orthorhombic Cu₆Sn₆Sr in #71
functional: r2SCAN
unscreened intraband plasma energy: 4.87 eV
lowest of the three principal unscreened plasma energies: 4.11 eV
lowest-energy plasmon: 13.63 eV
Q_LSP (−ε′/ε″) at 633 nm: 0.48
solar absorptance of an opaque sample: 28 %
VLT (10 nm film): 16 %

tetragonal Ag₂Cu₂Te₄Ti in #121, biaxially strained by +1.5% in the (001) plane
functional: HSE06
lowest zone-centre optic mode frequency (negative when imaginary): 44.13 cm^-1

orthorhombic Bi₂SiY₅ in #62
functional: r2SCAN+rVV10
Y 4d partial density of states at the Fermi level per eV per Y atom: 0.97
Si 3p partial density of states at the Fermi level per eV per Si atom: 0.16
Bi 6s partial density of states at the Fermi level per eV per Bi atom: 0.005
Bi 6p partial density of states at the Fermi level per eV per Bi atom: 0.066

La2GaN3 in C2/c, Mg on Ga's site
functional: DD-RSH-CAM
remark: further charges may be stable
acceptor ionization energy (−1/0): 0.39 eV
acceptor level (−1/0) below Ec: 2.33 eV

rock-salt CTi, neutral missing carbon atom (VC), μ_C at the C-rich limit
functional: r2SCAN
formation energy of the unrelaxed defect: 1.54 eV
net moment change: 0.0 Bohr magnetons

rhombohedral Al₂O₇Sb₂Sr in #155, hydrogen interstitial (Hᵢ)
functional: r2SCAN with HSE06 band edges
remark: further charges may be stable
transition level (−1/+1) above Ev: 3.12 eV
transition level (−1/+1) below Ec: 1.25 eV

rhombohedral Ag₆F₁₂Ge in #148
functional: HSE06
maximum absolute site-projected moment within Ag spheres: 0.22 Bohr magnetons

tetragonal BaCaRh₂Si₂ in #99
functional: r2SCAN+rVV10
interband ε2 at 3 eV: 8.8
interband ε2 at 5 eV: 4.9

cubic InLa₁₂Ru₆ in #204
functional: r2SCAN
zz component of the La electric-field-gradient tensor in its principal axis system: -13.9 ×10²¹ V/m²
La-site field-gradient asymmetry parameter: 0.50
magnitude of e²qQ/h at the La site: 69.1 MHz
highest zero-field quadrupole resonance frequency of the La nuclei: 14.4 MHz
zz component of the Ru electric-field-gradient tensor in its principal axis system: 7.08 ×10²¹ V/m²
Ru-site field-gradient asymmetry parameter: 0.75

α-quartz GeO2 in P3121, at 300 K
functional: r2SCAN
phonon thermal conductivity: 7.2 W/(m·K)
lattice thermal conductivity κ_pure of isotopically pure material: 7.3 W/(m·K)
lattice contribution to the thermal conductivity with 100 nm grains: 4.9 W/(m·K)
lattice thermal diffusivity αL: 3.4 mm²/s
ρc_v: 2.13 MJ/(m³ K)
specific-heat-weighted anharmonic phonon linewidth in percent of frequency: 1.6
expt.: GeO2 (P42/mnm): thermal conductivity = 52.9 W/(m K) (film, 1100 nm, along c, 300 K, time-domain thermoreflectance)

4H-CSi, oxygen-nitrogen pair (Oᵢ–N_C)
functional: HSE06
binding energy of the complex (Fermi level at the valence band maximum, isolated defects minus complex): 0.01 eV
binding energy of the complex (Fermi level in the middle of the gap, isolated defects minus complex): 0.38 eV
binding energy of the complex (Fermi level at the conduction band minimum, isolated defects minus complex): 1.58 eV
binding energy of the complex (neutral defects, isolated defects minus complex): 0.82 eV

Mg2Au4ZnIn in R-3m
functional: r2SCAN
total DOS at the Fermi energy calculated with SOC: 0.27 per eV per atom